{"formula": "tetragonal Co₉B₂Ge₄", "sg": "I4̄2m", "case": "+1.5% uniaxial strain along [001]", "xc": "GGA-PBEsol", "mean atomic volume [Å^3/atom]": 10.6}
{"formula": "orthorhombic ZnRhSi₂", "sg": "Pmmn", "xc": "HSE", "mean atomic volume [Å^3/atom]": 14.5}
{"formula": "monoclinic LaTi₆O₁₂", "sg": "Cm", "xc": "r²SCAN+U", "mean atomic volume [Å^3/atom]": 11.7}
{"formula": "FrMnSe2", "sg": "C2/c", "xc": "r²SCAN+rVV10", "mean atomic volume [Å^3/atom]": 33.4}
{"formula": "rhombohedral Lu₆WO₁₂", "sg": "R3̄", "xc": "HSE", "mean atomic volume [Å^3/atom]": 12.9}
{"formula": "Ni3Mn(PO4)4", "sg": "Pm", "xc": "r²SCAN+U", "mean atomic volume [Å^3/atom]": 10.6}
{"formula": "monoclinic Ni₃Rh₂Te₈", "sg": "C2/m", "xc": "r²SCAN", "mean atomic volume [Å^3/atom]": 22.4}
{"formula": "orthorhombic Mg₂VO₃", "sg": "Immm", "case": "-2% uniaxial strain along [010]", "xc": "PET-OMat-S+D3(BJ) (machine-learned potential)", "mean atomic volume [Å^3/atom]": 9.6}
{"formula": "tetragonal GdRuRhGe₂", "sg": "I4̄m2", "xc": "r²SCAN", "mean atomic volume [Å^3/atom]": 17.7}
{"formula": "tetragonal SrTiInSi₂", "sg": "P4/mbm", "xc": "r²SCAN", "mean atomic volume [Å^3/atom]": 20.6}
{"formula": "rhombohedral Y₂AlC", "sg": "R3̄m", "xc": "HSE", "mean atomic volume [Å^3/atom]": 22.0}
{"formula": "tetragonal YZn₂Ga₂", "sg": "I4/mmm", "case": "at 1.5 GPa", "xc": "vdW-DF3-opt2", "mean atomic volume [Å^3/atom]": 17.5}
{"formula": "hexagonal PbTe", "sg": "P6₃/mmc", "xc": "GFN1-xTB (tight binding)", "mean atomic volume [Å^3/atom]": 30.1, "observed": "PbTe (Fm-3m): volume 33.73 Å³/atom (diffraction)"}
{"formula": "Sc2Ir3Al9", "sg": "C2/c", "xc": "r²SCAN", "mean atomic volume [Å^3/atom]": 15.9}
{"formula": "orthorhombic Ta₂NbC₃", "sg": "Immm", "xc": "r²SCAN", "mean atomic volume [Å^3/atom]": 11.2}
{"formula": "tetragonal TiCo₂Al", "sg": "P4/mmm", "xc": "r²SCAN", "mean atomic volume [Å^3/atom]": 12.1}